Calculated properties

As measured, Sm2Zr2O7 (Fd-3m) has a Debye temperature of 513.3 K (from elastic constants, ultrasonic pulse-echo). According to r2SCAN meta-GGA, pyrochlore samarium zirconate has a bulk/shear modulus ratio of 1.85, a v$_l$ of 6.81 km/s, a transverse sound velocity of 3.82 km/s, an average elastic wave velocity v$_m$ of 4.25 km/s, a Debye temperature of 530 K and a minimal lattice thermal conductivity (k$_{min}$) of 1.4 W m⁻¹ K⁻¹. At the r2SCAN+rVV10 level, hexagonal W$_3$MoSe$_4$S$_4$ [P$\bar{6}$m2, no. 187] shows a bulk/shear modulus ratio of 1.40, a v$_l$ of 3.73 km/s, a transverse sound velocity of 2.26 km/s, an average elastic wave velocity v$_m$ of 2.50 km/s, a Debye temperature of 277 K and a minimal lattice thermal conductivity (k$_{min}$) of 0.64 W m⁻¹ K⁻¹.